DFT results

Within r2SCAN+rVV10, I4/mcm Co2B(101) on Pnma Sb2Se3(100) is found to have a shortest interatomic distance across the interface of 2.18 Å and an interface dipole (ID) of 0.20 eV. orthorhombic Sc5AsSe4 (Immm) was studied in r2SCAN, where its superconducting Tc (mu* = 0.10) equals 4.4 K and its superconducting Tc (mu* = 0.16) equals 2.0 K. Within r2SCAN, tetragonal LiCu2AlS4 (I-4) is found to have a reflectance difference between polarizations at 633 nm of 2 points, an average interband ε2 from 800 to 2500 nm of 8.7, a ⟨σ_abs⟩/V over the 700–1350 nm band for a small sphere in H₂O of 28.8 μm² per μm³ and a ⟨σ_abs⟩/V over the 400–700 nm band for a small sphere in H₂O of 10.2 μm² per μm³. cubic Sr2CoMoO6 (Fm-3m) was studied in r2SCAN+U, where its mean combined spin moment of each Co atom and the polarization it induces equals 3 μ_B. In experiments on Ti0.8Hf0.2N (alloy, Fm-3m), the Young's modulus is 447 GPa (film, Berkovich nanoindentation). tetragonal HfTi4N5 (I4/mmm) was studied in HSE06, where its near-Fermi-level density of states (DOS, window half-width ≈ 0.2 eV) equals 0.327 states/eV per atom, its G_Hill equals 192.8 GPa, its polycrystalline Young's modulus (Hill) equals 475.1 GPa, its elastic tensor component C11 equals 553.8 GPa, its elastic tensor component C12 equals 215.0 GPa and its elastic tensor component C13 equals 139.4 GPa. Within GFN1-xTB (tight binding), orthorhombic NbWS4 (Amm2) (remark: doubtful: it relaxed to a cell whose proportions differ from the given one's by over 8%) is found to have a lowest ω_opt(Γ) (< 0 if imaginary) of 23.23 cm^-1. Ho12Pt7In (I4/mcm) was studied in r2SCAN, where its heat of formation equals -1.1 eV atom⁻¹. Within r2SCAN+D4, orthorhombic SbTe5 (C222_1) is found to have a net magnetization of 0.0 μB per atom.